DFT results

With hybrid DFT (HSE06), we obtain for GeAsTe₄I₃ [P3m1, no. 156] a calculated electronic band gap of 1.01 eV.
Calculations on RuNbGe₂ [I-4m2, no. 119] with PET-OMat-S (machine-learned potential) yield a lowest zone-centre optic mode frequency (negative when imaginary) of -70.92 cm-1.
With r2SCAN+rVV10, we obtain for Ta₅Ti₄C₈O₂ [P-3m1, no. 164] a mean atomic volume of 11.1 Å³ per atom.
Calculations on Ti4Mo2CN [P-3m1] with DFT-PBEsol yield a lowest zone-centre optic mode frequency (negative when imaginary) of -50.64 cm-1.
Calculations on beta-LiAsSe₂ with r2SCAN+rVV10 yield a static dielectric constant ε0 of 17.3.
Calculations on MnTiO3 [R3c] with r2SCAN+U yield a maximum local moment m_max of 4.17 μB, a magnetisation μ0M of 0.00 T and a magnetic energy difference ΔE = E_other − EFM (lowest-energy other order) of -21 meV per magnetic atom. When MnTiO3 (R3c) is measured, the ordered moment is 3.9 μB (for Mn, 2 K, neutron diffraction).
With DFT (r2SCAN), we obtain for Ni4OsIr3 [P-4m2] a magnetization M of 0.00 Bohr magnetons per atom.
Calculations on Co₂ZnF₆ [Immm, no. 71] with r2SCAN+rVV10 yield a maximum local moment m_max of 2.67 μB, a magnetisation μ0M of 0.00 T and a magnetic energy difference ΔE = E_other − EFM (lowest-energy other order) of -10 meV per magnetic atom.
Calculations on hexagonal 4H-SiC with Al at a doping level of 10^20.15 cm⁻³ (growth conditions: 2200 °C, anion share 1) with VASP (PBEsol with hybrid band edges) yield a log10 of the hole concentration in cm⁻³ of 17.78, a log10(compensating charge concentration [cm^-3]) of 17.76 and a supersaturation Δμ of -0.166 eV.
Calculations on Ga₂PSb [P-4m2, no. 115] (ordered, space group P-4m2, 17% unlike pairs) with GLLB-SC yield a calculated electronic band gap of 0.46 eV.
Calculations on AlGaN₂ [P3m1, no. 156] with PBEsol on HSE06 bands with spin–orbit coupling yield a hole mobility within the (001) plane at 300 K of 50.70 cm2/V·s, an out-of-plane (c-axis) hole mobility at 300 K of 20.91 cm2/V·s, a mean μp within the strained plane at T = 300 K of 35.80 cm2/V·s and a hole mobility perpendicular to the strained plane at 300 K of 50.70 cm2/V·s. As measured, Al0.5Ga0.5N (alloy, wurtzite, P63mc) has a hole mobility of 2.7 cm²/(V s) (film, 2.2e+17 carriers per cm³, p-type, Mg-doped, on AlN/sapphire template).
With r2SCAN+rVV10, we obtain for HgTe [Pm-3m, no. 221] a mean atomic volume of 26.5 Å³ per atom. Experimentally, HgTe (F-43m) has a volume of 33.70 Å³/atom (diffraction).
With HSE06@PBE, we obtain for ZnTe (under 1.5 GPa pressure) a calculated electronic band gap of 2.36 eV. In experiments on ZnTe (F-43m) at ambient pressure, the band gap is 2.26 eV (bulk).
Calculations on LaTeF [P4/nmm, no. 129] with DFT (r2SCAN) yield a calculated electronic band gap of 1.08 eV.
Calculations on a 2D form of BN [P-6m2, no. 187] (4 ML) with r2SCAN+rVV10 yield an average nearest-neighbor distance of 1.443 Å and a mean layer spacing of 3.272 Å.
With DFT-PBEsol, we obtain for cubic SnMg₂ (biaxially strained by +3% in the (001) plane, cell otherwise fixed) a lowest zone-centre optic mode frequency (negative when imaginary) of 169.6 cm-1.